DFT results

orthorhombic LaZn2In4 (Cmmm) by PBEsol → formation energy -0.21 eV per atom
monoclinic cesium tetrafluorooxovanadate(V) (P2_1/c) by r2SCAN+rVV10 → formation energy -3.11 eV per atom
monoclinic KFe2Se2 (C2/m) by r2SCAN → theoretical band gap 0.00 eV
orthorhombic Sr2NiH5 (Pmn2_1) by r2SCAN → largest altermagnetic splitting 0.26 eV, mean altermagnetic splitting 0.056 eV, lead of the best altermagnetic order over the best other 0.9 meV per magnetic atom
hexagonal CsCl·3H2O (P-6) by r2SCAN → volume 17.9 Å³ per atom
Nb4AuCd (Cmmm) by r2SCAN → formation energy -0.08 eV per atom
monoclinic Mg2AsN3 (Cc) by HSE06 → theoretical band gap 3.58 eV
trigonal CdBi2O6 (P-31m) by PET-OMat-S (machine-learned potential) → volume 14.9 Å³ per atom [measured: CdBi2O6 (P321): volume 13.93 Å³/atom (diffraction)]
KSrFe4P4 (Cmmm) by r2SCAN → largest atomic moment 2.52 μB, magnetisation 0.00 T, size of the spin polarisation at Fermi level 0.0 %, lead of parallel spins over the best other order -165 meV per magnetic atom
tetragonal TiIrAl2 (I-4m2) by SevenNet-0 (machine-learned potential) → volume 14.9 Å³ per atom
stumpflite (PtSb) by PBEsol → elastic Debye temperature 203.9 K
rhombohedral ordered BSe0.5S0.5 (R3m) by r2SCAN+rVV10 → formation energy -0.33 eV per atom